| compound | space group | system | expt. | functional | remark | result |
|---|---|---|---|---|---|---|
| cubic Cd4As2Br3 | Pa-3 | - | a = 12.625 Å (150 K, diffraction) | r²SCAN-L | - | unit-cell edge length a 12.812 angstrom |
| orthorhombic La(CN2)F | Cmcm | La vacancy | - | r²SCAN with HSE06 band edges | further charges may be stable | emission bandwidth at 300 K for electron capture by a center of charge -2 0.57 eV |